| Compound | Symmetry | Case | lab value | Theory | Remark | Result |
|---|---|---|---|---|---|---|
| VCo4Al5 | P4/mmm | - | - | r2SCAN meta-GGA | - | calculated E_gap 0.0 eV |
| La3YAu2 | No. 26 | - | - | r2SCAN meta-GGA | - | lanthanum 5d occupation number per atom 2.4; lanthanum 5d band centre (filled states only, Fermi level at zero) -1.59 eV; lanthanum 4f occupation number per atom 0.1; lanthanum 4f band centre (filled states only, Fermi level at zero) -1.57 eV; yttrium 4d occupation number per atom 1.9; yttrium 4d band centre (filled states only, Fermi level at zero) -1.42 eV |
| NiGaAl | No. 216 | - | - | DFT-LDA | - | calculated E_gap 0.0 eV |
| ScAsO4·H2O | No. 2 | - | - | r2SCAN meta-GGA | - | formation energy -2.0 eV atom⁻¹ |
| ZnInGaTe2Se2 | No. 1 | - | - | r2SCAN+rVV10 and r2SCAN | - | highest longitudinal piezoelectric constant e 0.22 C/m²; highest longitudinal piezoelectric charge constant d 3.9 pC/N; largest shear piezoelectric strain coefficient 7.3 pC/N; absolute value of the hydrostatic piezoelectric charge coefficient 0.6 pC/N; largest longitudinal piezoelectric voltage constant 39.9 mV m/N; max. coupling kt² 0.6 % |
| YBO2Se | No. 36 | - | - | r2SCAN+D3(BJ) | - | direction-averaged optical dielectric constant 3.956; directionally averaged long-wavelength refractive index 1.989 |
| AgSe | No. 2 | - | - | r2SCAN shifted to the HSE06 gap | - | calculated absorption threshold measured from the band-gap energy 0.22 eV; direct-transition absorption onset at α = 10 × 10⁴ cm⁻¹ 1.33 eV; α_dir(589 nm) 18 per μm; ideal solar cell efficiency for a 0.5 μm thick absorber with direct absorption only 17.0 % |
| Mo2Si4O7(PO4)4 | No. 2 | - | - | r2SCAN+U | - | distance to the convex hull 7 meV/atom; crystallographic density Dx 2.89 g/cc |
| Ba4Mo3O10 | No. 12 | - | - | r2SCAN+U | - | 11 component of the elastic stiffness tensor in Voigt notation 266 GPa; 12 component of the elastic stiffness tensor in Voigt notation 81.2 GPa; 13 component of the elastic stiffness tensor in Voigt notation 109 GPa; 22 component of the elastic stiffness tensor in Voigt notation 239 GPa; 23 component of the elastic stiffness tensor in Voigt notation 83.8 GPa; 33 component of the elastic stiffness tensor in Voigt notation 270 GPa |
| Np2AmO6 | No. 164 | - | - | r2SCAN+U | - | CIELAB lightness L* 47; colour parameter a* 2; CIE 1976 b* coordinate 3; CIELAB chroma 4 |
| Ba2RhIrSi2 | No. 115 | - | - | r2SCAN+rVV10 | - | fractional change in magnetic moment per fractional change in volume -2.42; bulk modulus 26.6 GPa |
| Mg3NiO4(310) surface | No. 221 | top layer MgNiO2, then Mg2O2, from the bulk band edges | - | r2SCAN+U | - | E_vac − E_CBM 1.6 eV |
| LaVNiP2 | No. 119 | - | - | r2SCAN meta-GGA | - | interband ε2 at 3 eV 9.0; interband ε2 at 5 eV 9.5 |
| In2Nb3Se4S2 | No. 187 | - | - | r2SCAN+rVV10 | - | plasma frequency 2.00 eV; rms electron group velocity at EF 3.20 ×10⁵ m/s; ρ0 × λ 41.3 ×10⁻¹⁶ Ω m²; ħω_p,min 1.12 eV; ωp,max 2.32 eV; ρ × λ (best axis) 31.2 ×10⁻¹⁶ Ω m² |
| a-Ta0.76Ba0.17Ti0.07O2.21 | - | - | - | r2SCAN+rVV10 | a learned potential made the glass | dens. 7.217 g/cc; Young's modulus E 90.170 GPa; mean cationic coordination number ⟨CN⟩ 6.255; mean nearest-neighbour bond distance 2.170 Å; energy of formation ΔEf -3.137 eV atom⁻¹ |
| Cu2Ti3Sb(PO4)6 | No. 146 | - | - | r2SCAN+U | - | cell volume per atom 13 Å³/atom |
| Sr2InBi2 | No. 36 | - | - | r2SCAN+rVV10 | - | Fermi-level density of states g(EF) in the presence of SOC 0.27 per eV per atom |
| A15 Nb3Au | - | - | Debye temperature = 280 K (A15, calorimetric) | RPBE | - | longitudinal wave velocity vl 4.83 km s⁻¹; transverse sound velocity 2.34 km s⁻¹; characteristic Debye temperature Θ 290 K |
| Ag3Al4 | No. 160 | - | - | r2SCAN meta-GGA | - | plasma frequency 6.32 eV; rms electron group velocity at EF 9.83 ×10⁵ m/s; ρ0 × λ 13.0 ×10⁻¹⁶ Ω m²; ħω_p,min 6.31 eV; ωp,max 6.32 eV; ρ × λ (best axis) 12.7 ×10⁻¹⁶ Ω m² |
| a-In0.91Si0.09O1.54 | - | - | - | r2SCAN meta-GGA | a learned potential made the glass | dielectric constant κ (static) 15.7 |
| NASICON-type lithium indium phosphate | No. 148 | - | - | r2SCAN + SOC | - | energy separation of the spin-split valence bands 0.00 meV; spin-splitting parameter α of the valence band 0.00 eV Å; magnitude of the conduction-band spin splitting 0.00 meV; conduction-band spin-splitting constant α 0.00 eV Å |
| copper zinc germanium selenide (Cu2ZnGeSe4) | No. 82 | - | Cu2ZnGeSe4 (I-42m): Debye temperature = 260 K (polycrystal, from elastic constants, from ultrasonic pulse-echo speeds of sound) | r2SCAN meta-GGA | - | Pugh's ratio B/G 2.21; longitudinal sound velocity 4.43 km s⁻¹; transverse acoustic velocity 2.35 km s⁻¹; Debye velocity 2.63 km s⁻¹; characteristic Debye temperature Θ 280 K; theoretical minimum κL 0.65 W/m·K |
| Sr2Al2Si | No. 12 | - | - | r2SCAN meta-GGA | - | zz component of the Si electric-field-gradient tensor in its principal axis system 0.76 ×10²¹ V/m²; silicon electric field gradient (EFG) asymmetry parameter 0.52 |
| Hf2Au2Al | Cmmm | - | - | r2SCAN meta-GGA | - | Fermi-level density of states g(EF) in the presence of SOC 0.56 per eV per atom |